Crystal & Symmetry & System & Functional & Remark & Electron effective mass [electron masses] & lab value \\
\hline
orthorhombic Mg5STe4 & No. 44 & - & r2SCAN & - & 0.25 & - \\
trigonal CaZn2(BO3)2 & No. 147 & - & r2SCAN+rVV10 & - & 0.61 & - \\
trigonal K3PaSn2O6 & No. 164 & - & r2SCAN & - & 2.40 & - \\
monoclinic bismuth trisulfide & No. 11 & - & r2SCAN+D4 & doubtful & 0.33 & Bi2S3 (Pnma): electron mass 0.76 m_e (polycrystal, 3.4e+19 carriers per cm³, 295 K) \\
monoclinic CsYSiS4 & No. 4 & - & r2SCAN+rVV10 & - & 1.40 & - \\
monoclinic TlSrTiCl6 & No. 9 & - & r2SCAN+U+rVV10 & - & 12.00 & - \\
monoclinic CH3OSCl & No. 14 & - & r2SCAN+rVV10 & - & 0.76 & - \\
trigonal Tl2RhF6 & No. 164 & - & r2SCAN & - & 46.00 & - \\
cubic NaCaHfNbO6 & No. 216 & - & r2SCAN & - & 0.52 & - \\
LiAg2PuO4 & P2/m & - & r2SCAN & - & 8.00 & - \\
Li3VSe4 & P-43m & - & r2SCAN & - & 2.12 & - \\
monoclinic Mg3Ga2P4 & No. 15 & at 6 GPa & r2SCAN & - & 0.33 & - \\
tetragonal ScAgCr2O8 & No. 119 & - & PBEsol & - & 1.29 & - \\
triclinic BaZr(IO3)6 & No. 2 & - & r2SCAN & - & 2.10 & - \\
monoclinic C12H12N4O7 & No. 4 & - & r2SCAN+rVV10 & - & 22.00 & - \\
tetragonal CsNa2BN2 & No. 139 & - & PBEsol & - & 0.36 & - \\
tetragonal Rb2BaPa2S7 & No. 139 & - & r2SCAN+rVV10 & - & 3.00 & - \\
scheelite-type CaMoO4 & I41/a & - & r2SCAN & - & 2.73 & - \\
Sc2W3O12 & P2/c & - & r2SCAN & - & 6.90 & - \\
pyrite platinum dinitride & - & - & PBEsol & - & 0.70 & - \\
monoclinic copper germanium sulphide & No. 9 & -2% biaxial strain in the (100) plane & r2SCAN & - & 0.15 & - \\
monoclinic Pb3ZrTi2O9 & No. 8 & - & r2SCAN & doubtful & 0.95 & - \\
rhombohedral MgZn4Se2Te3 & No. 160 & +2% uniaxial strain along [11-20] & PBEsol & - & 0.10 & - \\
rhombohedral Ca3HgBr8 & No. 166 & - & r2SCAN+rVV10 & - & 0.43 & - \\
monoclinic Cu3Sc2AlO6 & No. 12 & - & r2SCAN & doubtful & 1.02 & - \\
Pb4MgS3Se2 & I4mm & +1.5% shear strain between [100] and [001] & AM05 & doubtful: the cells may differ in a second way, such as a distortion that only some of them made, so their differences needn't come from the stated change & 0.38 & - \\
rhombohedral Li2PbMnI6 & No. 146 & - & r2SCAN+U+rVV10 & - & 2.10 & - \\
monoclinic Rb2Bi2NpS6 & No. 12 & - & r2SCAN+rVV10 & - & 33.00 & - \\
tetragonal KLiO & No. 129 & - & r2SCAN & - & 0.53 & - \\
tetragonal Al6As5Sb & No. 115 & - & TASK & doubtful & 0.30 & - \\
triclinic C18H4F4N4S4 & No. 2 & at 1 GPa & rVV10 & doubtful & 1.70 & - \\
monoclinic Rb4Te3Se & No. 6 & +3% biaxial strain in the (001) plane, other dimensions held & HSE06 & - & 0.73 & - \\